CaPuO2Br (P21/m); r²SCAN+U; hull distance 21 meV/atom; crystallographic density Dx 6.10 g/cm3
ZnAl4O7 (C2/c), holes; HSE06+SOC (remark: The holes are so heavy that they may hop rather than move in bands, which the calculation assumes); 600 K Seebeck coefficient when doped to 1e+18 carriers per cubic centimeter 811 uV/K; 600 K Seebeck coefficient when doped to 1e+19 carriers per cubic centimeter 613 uV/K; 600 K Seebeck coefficient when doped to 1e+20 carriers per cubic centimeter 415 uV/K
LaCoIn2Te (P4/mmm, No. 123); r²SCAN+rVV10; EFG Vzz (La) 10.4 ×10²¹ V/m²; asymmetry parameter η of the La EFG tensor 0.00; absolute value of eQV_zz/h at the lanthanum nucleus 51.9 MHz; position of the highest-frequency peak in the lanthanum NQR spectrum 11.1 MHz; EFG Vzz (Co) 13.5 ×10²¹ V/m²; asymmetry parameter η of the Co EFG tensor 0.00
Ta4RuCo4Ni (P4/mmm, No. 123); LDA (remark: doubtful: it includes the strain energy of another functional's geometry); heat of formation -0.1 eV per atom
Cs2H2S (I4/mmm); r2SCAN (remark: doubtful); hole conductivity effective mass (directional harmonic mean) 2.315 m₀
SbPO4 (Cmcm, No. 63); PBEsol (remark: without LO-TO splitting); highest phonon wavenumber at q = 0 (without LO–TO splitting) 1033 cm-1 [experiment: SbPO4 (monoclinic layered, P21/m): highest zone-centre phonon 1053 cm⁻¹ (powder, 300 K, Raman scattering)]
Cu5Zn4 (I4/mmm, No. 139); r2SCAN; EFG Vzz (Zn) -0.73 ×10²¹ V/m²; asymmetry parameter η of the Zn EFG tensor 0.65; absolute value of eQV_zz/h at the zinc nucleus 2.15 MHz; position of the highest-frequency peak in the zinc NQR spectrum 0.602 MHz
C9H10BrIO (P-1, No. 2); r²SCAN+rVV10; mean C Bader volume 10.4 Å3; mean H Bader volume 6.9 Å3; mean O Bader volume 14.1 Å3; mean I Bader volume 30.2 Å3; mean Br Bader volume 39.9 Å3
GdAu2Zn3 (P6/mmm, No. 191); r2SCAN; EFG Vzz (Gd) 13.8 ×10²¹ V/m²; asymmetry parameter η of the Gd EFG tensor 0.00; absolute value of eQV_zz/h at the gadolinium nucleus 424 MHz; position of the highest-frequency peak in the gadolinium NQR spectrum 212 MHz; EFG Vzz (Zn) -4.16 ×10²¹ V/m²; asymmetry parameter η of the Zn EFG tensor 1
KTaO3 (Pm-3m, No. 221); r2SCAN; orientationally averaged electronic relative permittivity εr,∞ 4.912; directionally averaged long-wavelength refractive index 2.216; birefringence Δn (ne − no) 0.000 [experiment: electronic permittivity 4.592, refractive index 2.24 (cubic perovskite, single crystal, paraelectric phase)]
Fe4Ru8Ga3Ge (R-3m); r2SCAN; theoretical energy gap 0.0 eV
YZrSbO6 (P-31m, No. 162); PBEsol (remark: doubtful); hole conductivity effective mass (directional harmonic mean) 2.299 m₀
K3BAs2 (C2/c, No. 15); r²SCAN+rVV10; hull distance 0.0 meV/atom; cohesive energy 3.03 eV per atom; crystallographic density Dx 2.54 g/cm3 [experiment: density 2.464 g/cm³ (monoclinic, calculated from X-ray cell)]
C54 TiGe2 (Fddd); SOGGA; density of states within about 0.2 eV of the Fermi energy 0.359 states/eV per atom
TaW7 (Im-3m, No. 229); r2SCAN; shear modulus μ 144 GPa; Young's modulus of elasticity 375 GPa; Poisson's ratio (μ) 0.30; crystallographic density Dx 18.9 g/cm3; bulk modulus under hydrostatic loading 309 GPa; universal elastic anisotropy (AU) 0.06
Zr6NiPb2 (P-62m, No. 189); r2SCAN; R(450 nm) 44 %; R(550 nm) 49 %; R(633 nm) 49 %; R(650 nm) 50 %